Q: What does r²SCAN+rVV10 give for Mn2Sc2S5 (I-4)?
A: The theoretical density is 3.18 g/cm³ and the cohesive energy of the solid is 5.13 eV per atom.

Task: estimate the rVV10 result for C6H8Al2O4 (P-1).
Answer: formation energy from the elements -0.85 eV per atom

Q: What does vdW-DF2 give for fcc iridium (under biaxial strain of +1.6% in the (111) plane)?
A: The density of states within about 0.2 eV of the Fermi energy is 1.214 states/eV per atom, the ⟨vF⟩ is 6.350 10⁵ m/s, the Drude ħω_p (rms average over x, y and z) is 9.388 eV, the basal-plane Drude plasma energy ħω_p is 9.402 eV, the ħω_p,c is 9.358 eV and the orientationally averaged ρλ figure of merit is 3.970 10⁻¹⁶ Ω m².
Experiment gives Ir (Fm-3m) a product of resistivity and mean free path of 3.8 10⁻¹⁶ Ω m² (film, 295 K, by Fuchs' model, Fuchs-Sondheimer fit of resistivity against thickness).

Task: estimate the DFT-LDA result for a neutral Mn antisite on the Ti site (MnTi) in Ti2MnTe6 (P-3m1) (36-site supercell).
Answer: density of states within about 0.4 eV of the Fermi energy 0.574 states/eV per atom, spin polarisation in the vicinity of the Fermi level 13.01 %, total magnetic moment per cell 15.34 μ_B and highest spin moment of any atom 3.708 μ_B

Q: What does r2SCAN meta-GGA give for Mn2RhIr (I4/mmm)?
A: The mean atomic volume is 13.6 A^3/atom.

Task: estimate the r2SCAN meta-GGA result for VMo2Ir3 (Pmmm).
Answer: reflectance (λ = 450 nm) 62 %, reflectance (λ = 550 nm) 63 %, reflectance (λ = 633 nm) 60 % and reflectance (λ = 650 nm) 60 %

Q: What does DD-RSH-CAM give for Ba3SrNb2O9 (P-3m1) (+3% [11-20] uniaxial strain, lateral dimensions fixed)?
A: The theoretical Eg (direct) is 5.691 eV.

Q: What does r2SCAN meta-GGA give for Zr3Al (Pmmn)?
A: The Drude plasma frequency is 2.75 eV, the r.m.s. Fermi speed is 2.87 ×10⁵ m/s, the ρ0λ product is 19.8 ×10⁻¹⁶ Ω m², the smallest intraband plasma frequency is 2.19 eV, the maximum Drude plasma frequency is 3.02 eV and the figure of merit ρλ along the optimal transport axis is 17.0 ×10⁻¹⁶ Ω m².